First-principles data

formula & space group & experiment & method & result \\
\hline
Sr-åkermanite (distrontium magnesium disilicate) & - & static permittivity = 8.3 (polycrystal, microwave measurement) & r2SCAN & static dielectric constant 8 \\
Mg3Cu5 & P4/mmm & - & r2SCAN & resistivity times mean free path along worst axis 9.46 ×10⁻¹⁶ Ω m² \\